Simulation summary

crystal	space group	case	theory	remark	Sommerfeld coefficient γ [mJ/(mol K²)]	measured
FeCoGaGe	P4/mmm	2 + 2 superlattice	PBEsol+DMFT	-	9.048	-
NbNi₂Si₂	Fmmm	-	PBEsol+DMFT	-	5.860	-
Y₂Co₂Cu	Immm	fixed Y₂Ir₂Cu cell	PBEsol+DMFT	-	18.710	-
B2 RhGa	Pm-3m	-	PBEsol+DMFT	-	1.586	-
NiZn₂Al	P6₃/mmc	-	PBEsol+DMFT	-	2.412	-
VRuCoGa	F4̄3m	(1 1 0) slab, 8.2 Å thick film	PBEsol+DMFT	-	8.488	-
Co2Pt2Ni5	C2/m	-	PBEsol+DMFT	-	174.60	-
NdCo2Cd	Pmma	-	PBEsol+DMFT	doubtful: differences from other cells or methods may come from unequal k-meshes, smearings or other settings	47.68	-
Ni3Sn-type Ni₃In	-	-	PBEsol+DMFT	-	28.092	Sommerfeld coefficient = 51.6 mJ/(mol K²) (with the phonons' share taken from Ni₃Sn, at a low temperature, from the heat capacity, on a sintered polycrystal)
Ba₂CoAuN	P4/mmm	-	PBEsol+DMFT	-	31.375	-
Ta₂Ru	I4/mmm	-	PBEsol+DMFT	-	9.003	-
Fe₃Sn₂	R3̄m	ε_[0001] = +2%, uniaxial	PBEsol+DMFT	-	127.60	-
PtCo₃Ni	R3m	+1.5% axial strain along [010] at fixed cross-section	PBEsol+DMFT	-	76.50	-
LaZrCo₂Si₂	P3̄m1	-	PBEsol+DMFT	-	15.348	-
Zr₂TiVS₈	P3̄m1	-	PBEsol+DMFT	-	40.97	-
CaRhGe₃	I4mm	-	PBEsol+DMFT	-	4.110	-